Simulation summary

We ran HSE06 on CsICl2 [P4/mmm] and found that its calculated smallest direct band-gap energy Eg,dir is 2.74 eV.
We ran r²SCAN+U on NaFeO2 [C2221] and found that its calculated smallest direct band-gap energy Eg,dir is 3.22 eV.
We ran PBE on VAgO3 [I-4m2, #119] and found that its calculated smallest direct band-gap energy Eg,dir is 1.89 eV.
We ran HSE06 on AlCsH2 [Cmcm, #63] and found that its calculated smallest direct band-gap energy Eg,dir is 1.40 eV, its density is 2.80 g/cc and its ΔE vs. competing phases is -5 meV/atom.
When Cs2NiO3 [Cmcm] is calculated with r²SCAN+rVV10, the calculated smallest direct band-gap energy Eg,dir is 0.56 eV.
We ran HSEsol on AlMg2NaTe4 [I-4, #82] and found that its calculated smallest direct band-gap energy Eg,dir is 2.71 eV, its calculated band gap with SOC is 2.45 eV, its density is 3.78 g/cc and its ΔE vs. competing phases is 47 meV/atom.
When WOBr3 [C2/m, #12] (NSP calculation) is calculated with r2SCAN, the calculated smallest direct band-gap energy Eg,dir is 0.71 eV.
When SbBS3 [P213] is calculated with HSE06, the calculated smallest direct band-gap energy Eg,dir is 2.91 eV.
We ran HSE06 on AcTh2PS4 [P21/c] and found that its calculated smallest direct band-gap energy Eg,dir is 1.39 eV and its calculated band gap with SOC is 1.33 eV.
When TlOH [P-3m1, #164] is calculated with vdW-DF-cx, the calculated smallest direct band-gap energy Eg,dir is 1.89 eV.
We ran r²SCAN0 on AlPO4 [Cc, #9] and found that its calculated smallest direct band-gap energy Eg,dir is 8.64 eV, its density is 2.16 g/cc and its ΔE vs. competing phases is 5 meV/atom. When AlPO4 (phase not stated) is measured, the density is 2618 kg/m³ (single crystal).
When Cs2O [P-3m1, #164] is calculated with HSE06, the calculated smallest direct band-gap energy Eg,dir is 2.78 eV. Measurements on Cs2O (R-3m) find a smallest direct gap of 2.2 eV (powder, 4.2 K, optical absorption).
We ran HSE06 on PtRb2N2 [Immm, #71] and found that its calculated smallest direct band-gap energy Eg,dir is 2.05 eV.
We ran HSE06 on K2CdSe2O6 [R-3m, #166] and found that its calculated smallest direct band-gap energy Eg,dir is 5.68 eV.
We ran r²SCAN+rVV10 on TlCrSn2Se6 [P-31m] and found that its calculated smallest direct band-gap energy Eg,dir is 0.82 eV.
We ran HSE06 on SnGe2Si [I-42d, #122] and found that its calculated smallest direct band-gap energy Eg,dir is 1.06 eV.